Ru4Sb12Sr (Im-3) by r²SCAN -> ΔH_f -0.4 eV atom⁻¹
Br8CsPuZn2 (R-3) by r2SCAN+rVV10 -> distance to the convex hull 36 meV/atom, atomization energy per atom 3.13 eV atom⁻¹, crystal density 4.90 g/cm^3, ΔE_f with SOC -1.472 eV atom⁻¹
Ag4Si3Sr2 (I-4m2) by r²SCAN -> crystal density 5.754 g/cm^3, average distance from each atom to its closest neighbor 2.708 Å, lattice constant a 4.426 Å, length of lattice vector c 20.36 Å, mean first-shell distance ⟨R⟩ for the Ag site 2.569 Å
Ba3MoN4 (Pbca) by r²SCAN -> electron mass parallel to the a-axis 0.70 m_0, effective mass of electrons along the crystallographic c axis 0.81 m_0, conduction-band effective mass along b 3.3 m_0
Bi2OSr3 (Pbam) by HSE -> computed minimum direct band gap 0.33 eV, computed E_g (with SOC) 0.08 eV, computed minimum direct band gap with spin-orbit coupling 0.29 eV
Cs4TlI5 (I4) by r2SCAN+rVV10 -> DOS effective mass m_d* of the conduction band 4.6 m_0, CB effective density of states at 300 K 2.5e+20 cm^-3, energy of the next conduction band above the lowest one 0.55 eV, m_h 2.7 m_0, density of states effective mass of holes 6.5 m_0, valence-band effective DOS at 300 K 4.1e+20 cm^-3
Zn2Te3O8 (C2/c) by r2SCAN, corrected for spin-orbit coupling -> ΔH_f -1.3 eV atom⁻¹; vs experimental value: formation enthalpy = -1722 kJ/mol, or -1.373 eV/atom (powder, 298.15 K, acid-solution calorimetry in 5 N HCl)
GdLuO3 (Pnma) by r²SCAN -> percent expansion of the a axis for 1% volume expansion 0.20, percent change in lattice parameter b per 1% change in volume 0.52, linear strain along c (%) per 1% increase in volume 0.28
C16H20O3 (P-1) by r2SCAN+rVV10 shifted to the HSE06 gap -> refractive index n at 26° from [010] (λ = 589 nm) 1.56, index of refraction at 30° to the a-axis for a wavelength of 589 nm 1.85, refractive index at 589 nm at 16° to the c axis 2.15
AgBr4CsK2 (Cmcm) by r2SCAN+rVV10 -> energy spacing of the two uppermost valence bands 0.00 eV
Mg2SnTi (P4/mmm) by HSE -> bulk modulus B_0 74 GPa
Bi2Sn2S5 (P-3m1) by r2SCAN+rVV10 -> ΔH_f -0.4 eV atom⁻¹